ordered Si₀.₅Ge₀.₅ [P-3m1] ((0001)-plane biaxial strain: +3%) was studied in DFT-PBEsol, where its second-order elastic constant C44 equals 40.98 GPa, its strain energy per atom equals 21.93 meV/atom, its mean in-plane stress σ_∥ (positive = tensile) equals 5.321 GPa, its Poisson's ratio from the Hill-averaged bulk and shear moduli equals 0.194, its longitudinal sound velocity v_l (polycrystalline) equals 5.888 km s⁻¹ and its transverse sound velocity v_t of the polycrystalline aggregate equals 3.630 km s⁻¹.

Be₁₇Mn₂ [C2/m] was studied in DFT-r2SCAN, where its ρ_calc equals 2.70 g/cm³, its formation energy with respect to competing phases equals 29 meV/atom, its E_coh per atom equals 3.80 eV per atom and its N(E_F) equals 0.16 per eV per atom.

Within DFT-r2SCAN, CaHo3Ni4B16 [I4mm] is found to have a r2SCAN square-wire resistivity ρ (w = 8 nm, T = 300 K) of 73.0 μΩ·cm.

In experiments on Na (Im-3m), the volume is 37.98 Å³/atom (78 K, diffraction). Na [C2/m] was studied in DFT-PBEsol (remark: doubtful), where its volume per atom equals 35.5 Å³/atom.